1. rhombohedral CdGaSbS (R3m, rhombohedral), Si(Ga): DD-RSH-CAM (+/0) charge transition level above the VBM 1.00 eV, (+/0) charge transition level below the CBM 0.01 eV
2. kesterite-type Cu2ZnSnS4: HSE06 + spin-orbit coupling intrinsic S at 900 K -382 μV/K
3. rhombohedral BaWF6 (R-3m, rhombohedral): PBEsol (remark: doubtful: it relaxed to a cell whose proportions differ from the given one's by over 8%) softest optical mode frequency at q = 0 (negative if unstable) -29.66 cm^-1
4. orthorhombic Sc3PtIn2 (Cmmm, orthorhombic): r²SCAN mean imaginary dielectric constant ε₂ due to interband transitions at wavelengths of 800 to 2500 nm 30
5. CaYAu2Zn2 (C2/m): HSE06 cell volume per atom 22.0 Å^3/atom
6. CeScI6 (P-31m): r²SCAN+rVV10 electron effective mass m* 11.00 m₀
7. Ca3BN3 (P63/m): HSE06 cell volume per atom 14.1 Å^3/atom; vs measured: Ca3BN3 (P4/mmm): volume 14.78 Å³/atom (diffraction)
8. EuPtSi (P213): r²SCAN centroid of the Eu-projected phonon DOS 81 cm^-1, centroid of the Pt-projected phonon DOS 105 cm^-1, centroid of the Si-projected phonon DOS 316 cm^-1